A Zn dopant on a Ga site in ScGaAl$_2$N$_4$ [Pm, No. 6] (1 of 4 replaced) was studied in LDA, where its net spin moment of the cell equals 1 μB and its largest spin moment on one atom equals 0.220 μB.
Within HSEsol, KAlTe2 [I4/mcm] is found to have a magnetic moment of 0.00 μB/atom.
Within HSE06, WMoSe$_2$S$_2$ [P$\bar{6}$m2, No. 187] is found to have a calculated least direct gap of 0.88 eV. Experimentally, WMoSe2S2 (alloy, P63/mmc) has an optical gap of 1.74 eV (nanostructure, UV-Vis absorbance).
Within r²SCAN+rVV10, InCrO$_4$Cl [C2/m, No. 12] is found to have a calculated band gap of 2.55 eV.